Promethium
First ionisation energy: 539 kJ/mol

Samarium
First ionisation energy: 545 kJ/mol

Europium
First ionisation energy: 547 kJ/mol

Gadolinium
First ionisation energy: 593 kJ/mol

Terbium
First ionisation energy: 566 kJ/mol

Dysprosium
First ionisation energy: 573 kJ/mol